Computed values

At the r²SCAN level, HfZn2Al (P4/mmm) shows an E_f of -0.36 eV/atom.

According to r²SCAN, ScTi2AlN (P4/mmm, No. 123) has a bulk modulus B_0 of 150 GPa.

According to r²SCAN+rVV10, C11H11CdN3O8 (P-1) has a bulk modulus B_0 of 20 GPa.

According to SOGGA, C16H48Ge4Tl2P2 (P-1, No. 2) has an electron effective mass of 0.56 mₑ.

According to r²SCAN, a (110)-oriented surface of Ca3Al2P4 (C2/c, No. 15) (terminated by Ca over P) has a tensile surface stress τ averaged over in-plane directions of 0.4 N/m.

At the PBEsol+DMFT level, the (11-20) surface of LaRuSbO6 (P312) (5.3 Å film) shows a maximum dynamically screened moment of a d shell in the paramagnetic state of 1.311 μB and a max. instantaneous d moment of 1.967 μB.

According to r²SCAN, Sr2Mg6IrPd (Fm-3m, No. 225) has an E_f of -0.27 eV/atom.

According to r²SCAN with HSE06 band edges, v_Ba in BaP8 (P-1, No. 2) (remark: further charges may be stable) has a (-/2-) CTL above the VBM of 0.31 eV and a (-/2-) CTL below the CBM of 1.13 eV.

At the r²SCAN level, YP3O9 (C222_1, No. 20) shows an Y-projected mean phonon frequency of 177 cm⁻¹, a P-projected mean phonon frequency of 649 cm⁻¹ and an O-projected mean phonon frequency of 529 cm⁻¹.

At the r²SCAN level, MgTiIr2 (P4/mmm, No. 123) shows a wavelength of the dip in reflectivity of 400 nm and a reflectivity at the dip of 48 %.

At the HSE level, Li7CuAl8O16 (R-3m, No. 166) shows a mass density of 3.70 g cm⁻³ and a ΔE vs. competing phases of 44 meV/atom.

At the r²SCAN with HSE06 band edges level, Se_P in SrGe2P2 (P4_2mc, No. 105) (in the growth regime where the defect forms most readily) shows a defect formation energy at mid-gap of 1.59 eV.

At the r²SCAN level, CoPd4Pt (C2/m) shows a ⟨q_Bader⟩(Co) of 0.65 e, a ⟨q_Bader⟩(Pd) of -0.08 e and a ⟨q_Bader⟩(Pt) of -0.33 e.

At the r²SCAN+D3(BJ) level, BiTe2 (C2/m) shows a lowest zone-centre optic mode frequency (negative when imaginary) of 15.09 cm⁻¹.

According to r²SCAN+rVV10 shifted to the HSE06 gap, K3TlCe2S6 (C2/m, No. 12) has a n (λ = 589 nm, E at 30° to c) of 2.33, a b-axis refractive index at 589 nm of 2.69 and a refractive index at 589 nm in a direction 43° from the a axis of 2.98.

At the PET-MAD-S 1.6 (machine-learned potential) level, SnSi4Ge5 (R3m, No. 160) shows a Hill shear modulus of 41.04 GPa, an E_Hill of 103.4 GPa, a c11 of 131.2 GPa, a c12 of 44.77 GPa, a c13 of 36.74 GPa and a c33 of 146.8 GPa.

At the PBEsol+DMFT at 600 K with a fixed double counting, paramagnetic level, K7Ti8Te16 (R-3m, No. 166) (double counting: fixed, bands: pbesol, kelvin: 600) shows an E_g (DMFT, paramagnetic) of 0.0 eV, a DMFT mass enhancement of 1.68, a DMFT-calculated electronic heat capacity coefficient per f.u. of 142.0 mJ/(mol K²), a largest long-time local moment (z component, paramagnetic DMFT) of 0.62 μB and a largest equal-time local moment along one axis in DMFT of 1.64 μB.

According to an estimate of Ce³⁺'s light (r²SCAN+U ΔSCF and a learned potential's force constants), calcite (CaCO3) has a predicted Stokes shift ΔS of the Ce³⁺ activator of 0.28 eV and a predicted full width at half maximum of each of the two Ce³⁺ emission sub-bands at 300 K of 213 meV.

At the r²SCAN level, AlN(10-10) contacted by TiRh3 shows a specific interface energy γ_i of 2.06 J/m^2.

According to r²SCAN, Pd5Si2F2 (P1, No. 1) has an E_f of -1.12 eV/atom.

According to MACE-MPA-0 (machine-learned potential), SrAgO2 (P4/mmm) has a bulk modulus B_0 of 82 GPa.

According to rVV10, Mg2ZrGeN4 (P2/m, No. 10) (keeping the Mg2ZrSnN4 lattice) (remark: doubtful: the gap is so narrow that the bands may be crossed or inverted) has a calculated minimum direct band gap of 0.101 eV.

At the r²SCAN level, LaPdAgZn (R3m) shows a La 5d PDOS per atom integrated over occupied states of 2.3, a mean energy of the filled lanthanum 5d states measured from the Fermi level of -2.34 eV, a La 4f PDOS per atom integrated over occupied states of 0.2, a mean energy of the filled lanthanum 4f states measured from the Fermi level of -2.24 eV, a Pd 4d PDOS per atom integrated over occupied states of 9.4 and a mean energy of the filled palladium 4d states measured from the Fermi level of -3.22 eV.

At the r²SCAN level, Mg17In12 (I-43m, No. 217) shows a real part of the dielectric function at 633 nm of -37 and an ε_2 at 633 nm of 25.

At the r²SCAN+rVV10 level, NpHBr2 (P6_3/mmc, No. 194) shows a shortest Np–H distance of 2.29 Å and a shortest Np–Br distance of 3.00 Å.

At the r²SCAN+U level, Zn5Ni24VO30 (C2/m, No. 12) shows a mass density of 6.75 g cm⁻³ and a ΔE vs. competing phases of 43 meV/atom.

At the r²SCAN level, Au6GaAl2 (C2/c, No. 15) shows a ρλ along the worst axis of 16.7 ×10⁻¹⁶ Ω m².

At the GGA-PBEsol level, Mn5Ge (R32) (remark: not the ground state) shows a speed of sound (shear waves, polycrystal) of 2.386 km s⁻¹ and a θ_D from elastic constants of 363.1 K.

At the r²SCAN+rVV10 level, Cr(110)/polar orthorhombic hafnia-structured HfO2(100) (remark: this method failed a lab check: a work of adhesion's change between two substrates) shows an ideal work of separation (W_sep) of 2.25 J/m^2, a work of adhesion (limited to the metal's work of cohesion) of 2.25 J/m^2 and an equilibrium contact angle of 106 °.

According to HSE, a (101)-oriented surface of SrCuTeF (P4/nmm, No. 129) (terminated by Sr over CuF, from the bulk band edges) has a conduction band minimum below the vacuum level of 0.55 eV.

According to vdW-DF3-opt2, a (110) film of LaCN2F (ca. 13 Å thick, in the ordered crystal's own setting) has a conduction band minimum below the vacuum level of 2.66 eV.

According to r²SCAN, Sc4GaTe2Se (P2/m, No. 10) has a real part of the dielectric function at 633 nm of 2.5 and an ε_2 at 633 nm of 9.9.